First-principles data

Task: estimate the r2SCAN and r2SCAN+rVV10 result for GaAgTeSe [Cc].
Answer: highest polar longitudinal frequency 255 cm-1

Task: estimate the r2SCAN+rVV10 result for Bi2CuZrS5 [Cmc21].
Answer: states at Fermi level with spin-orbit coupling 0.22 per eV per atom

Q: What does r2SCAN give for Ga2MgS2Te2 [C2]?
A: The volume is 27 Å³ per atom.

Task: estimate the HSE06 result for Cs2ZrF6 [P-3m1].
Answer: calculated smallest direct gap 9.154 eV

Task: estimate the r2SCAN result for Au3SbS3 [R3c] (remark: without LO-TO splitting).
Answer: highest zone-center phonon frequency 358 cm⁻¹

Q: What does r2SCAN give for Ir2NbTi3 [Cmmm]?
A: The electrons per atom (filled shells, Ti 3d) is 2.8, the band centre from the Fermi level (filled shells, Ti 3d) is -2.30 eV, the electrons per atom (filled shells, Nb 4d) is 4.6, the band centre from the Fermi level (filled shells, Nb 4d) is -1.76 eV, the electrons per atom (filled shells, Ir 5d) is 7.9 and the band centre from the Fermi level (filled shells, Ir 5d) is -3.68 eV.

Task: estimate the r2SCAN result for Sn4As3 [R-3m].
Answer: resistivity at 300 K 23 μΩ cm
As measured, Sn4As3 (R-3m) has a resistivity of 34 μΩ cm (single crystal, in the basal plane, 300 K, four-probe).

Task: estimate the r2SCAN result for RhK2Cl2F4 [I4/mmm].
Answer: hole mass (in the ab plane) 3.6 m_e and hole mass (along c) 2.3 m_e

Task: estimate the HSE06 + spin-orbit coupling result for ordered CuIn0.75Al0.25Se2 [P1].
Answer: undoped conductivity over relaxation time (best conducting, 600 K) 0.00023 ×10¹⁸ per Ω m s, undoped conductivity over relaxation time (best conducting, 900 K) 0.012 ×10¹⁸ per Ω m s, undoped conductivity over relaxation time (second, 600 K) 0.00023 ×10¹⁸ per Ω m s, undoped conductivity over relaxation time (second, 900 K) 0.011 ×10¹⁸ per Ω m s, undoped conductivity over relaxation time (third, 600 K) 0.00021 ×10¹⁸ per Ω m s and undoped conductivity over relaxation time (third, 900 K) 0.011 ×10¹⁸ per Ω m s

Task: estimate the r2SCAN result for ordered Cd0.25Zn0.75O [Pmn21] (remark: without LO-TO splitting).
Answer: highest zone-center phonon frequency 546 cm⁻¹

Task: estimate the r2SCAN result for SnScAgS4 [Imma].
Answer: hole mass (harmonic mean over directions) 0.606 m_e

Q: What does r2SCAN give for Na6U2Mo4O21 [P-1]?
A: The shear modulus is 20.9 GPa, the Young's modulus is 53.9 GPa, the Poisson ratio is 0.29, the density is 4.75 g/cm³, the hydrostatic bulk modulus is 39.3 GPa and the universal anisotropy index is 0.81.

Q: What does r2SCAN + spin-orbit coupling give for MgBeSn2As4 [I-4]?
A: The r2SCAN gap with the coupling is 0.84 eV.

Task: estimate the r2SCAN+D3(BJ) result for Ag3LiGe2O6 [P21].
Answer: mean electron effective mass 0.40 electron masses

Task: estimate the r2SCAN+rVV10 result for FrAs4O6Br [P6/mmm].
Answer: energy above hull 0.0 meV/atom, density 4.97 g/cm³ and formation energy with spin-orbit coupling -1.443 eV/atom

Q: What does r2SCAN+rVV10 give for Ag4Br2Cl5 [P-1]?
A: The formation energy is -0.5 eV per atom.

Q: What does r2SCAN give for the (112) surface of ZrAl2Si [Pmma]?
A: The surface energy is 1.2 J/m².

Q: What does r2SCAN give for TaHf3Sb [C2/m]?
A: The states at the Fermi level is 0.76 per eV per atom.

Task: estimate the r2SCAN with HSE06 band edges result for Cr_Zn in ZnCN2 [I-42d].
Answer: transition level above valence band (+2/+1) 0.33 eV, transition level below conduction band (+2/+1) 4.57 eV, transition level above valence band (+1/0) 2.07 eV, transition level below conduction band (+1/0) 2.83 eV, transition level above valence band (0/-1) 3.76 eV and transition level below conduction band (0/-1) 1.14 eV

Task: estimate the GW (G0W0@HSE06) result for Sn4S5O [Cm].
Answer: calculated band gap 2.1 eV

Q: What does r2SCAN+SOC give for In7Te [Fm-3m] (+1.6% uniaxial strain along [111], other dimensions held)?
A: The calculated band gap is 0.0 eV.

Task: estimate the r2SCAN result for AlB2-type YSi2.
Answer: thermal expansion at 300 K (a) 21.0 ppm/K, thermal expansion at 300 K (b) 21.0 ppm/K and thermal expansion at 300 K (c) 24.0 ppm/K
In the lab, YSi2 (phase not stated) shows a linear thermal expansion coefficient of 7.8 10⁻⁶/K.

Q: What does r2SCAN give for YFe2SiP [I4mm]?
A: The plasma frequency is 2.33 eV, the rms Fermi velocity is 2.41 ×10⁵ m/s, the resistivity times mean free path is 24.4 ×10⁻¹⁶ Ω m², the lowest plasma frequency is 1.96 eV, the highest plasma frequency is 2.93 eV and the resistivity times mean free path along best axis is 17.0 ×10⁻¹⁶ Ω m².

Q: What does r2SCAN give for the Mössbauer signal from 193Ir nuclei in Al2Ir3Ti3 [R3m]?
A: The mean isomer shift against Ir metal is 0.45 mm/s.